Computed values

1. tetragonal ZnY5S4 [I4/m]: r2SCAN meta-GGA volume 21.9 Å³ per atom
2. tetragonal AlGaZn2Li [I-4m2]: DFT (PBEsol) volume 17.1 Å³ per atom
3. monoclinic Cs2Te5 [C2/m]: revTPSS volume 42.9 Å³ per atom
4. tetragonal Cu2AgSiS4 [I-42m]: r2SCAN+D3(BJ) volume 18.4 Å³ per atom
5. monoclinic Sc6Ge2PTe3 [C2/m]: r2SCAN meta-GGA volume 22.9 Å³ per atom
6. cubic TaRb3Te4 [I-43m]: HSE06 hybrid DFT volume 44.3 Å³ per atom
7. monoclinic GaInCd4As2S4 [Cm]: r2SCAN+rVV10 volume 25.1 Å³ per atom
8. orthorhombic ZnMg2O3 [Immm]: HSE06 hybrid DFT volume 9.5 Å³ per atom
9. orthorhombic Rh5NbZr6 [Immm]: r2SCAN meta-GGA volume 17.9 Å³ per atom
10. orthorhombic Au7Pt5Sr [Imm2]: r2SCAN meta-GGA volume 18.3 Å³ per atom
11. CaNiTa2N4 [Cmcm]: r2SCAN meta-GGA volume 11.1 Å³ per atom
12. tetragonal Pd5CuBa2O8 [P-4m2]: DFT (PBEsol) volume 12.9 Å³ per atom
13. B3 magnesium telluride: r2SCAN+rVV10 volume 33.4 Å³ per atom [experiment: MgTe (P63mc): volume 33.00 Å³/atom (diffraction)]
14. Zr2Cu2SiGeP2 [P21/m], 2 + 2 superlattice: PET-OMAD-S (machine-learned potential) volume 15.0 Å³ per atom
15. FePt5 [P-62m]: r2SCAN+rVV10 volume 14.8 Å³ per atom
16. orthorhombic CaSrBa2S4 [Imma]: DFT (PBEsol) volume 28.0 Å³ per atom
17. monoclinic CuSiF6·4H2O [P21/c]: r2SCAN+U+rVV10 volume 8.6 Å³ per atom [experiment: volume 8.87 Å³/atom (296 K, diffraction)]
18. trigonal Ga2LaSi2 [P-3m1]: MS2 volume 21.2 Å³ per atom
19. hexagonal Ta4SrO11 [P6322], uniaxial strain ε = +2% along [1-100]: MACE-MPA-0 (machine-learned potential) volume 13.5 Å³ per atom [experiment: unstrained Ta4SrO11 (P6322): volume 13.05 Å³/atom (295 K, diffraction)]
20. cubic Ca3SiO5 (tricalcium silicate) [P-43m]: TM volume 13.7 Å³ per atom [experiment: Ca3SiO5 (Cm): volume 13.36 Å³/atom (diffraction)]
21. thortveitite-type magnesium diphosphate: r2SCAN meta-GGA volume 10.6 Å³ per atom [experiment: volume 10.69 Å³/atom (diffraction)]
22. orthorhombic PtNbGe [Pnma]: PET-OMat-S (machine-learned potential) volume 16.3 Å³ per atom
23. SrAu2Ge2 [P4/nmm]: r2SCAN meta-GGA volume 21.5 Å³ per atom [experiment: SrAu2Ge2 (I4/mmm): volume 21.05 Å³/atom (diffraction)]
24. trigonal Bi2K3Cs3 [P3m1]: HSE06 hybrid DFT volume 52.2 Å³ per atom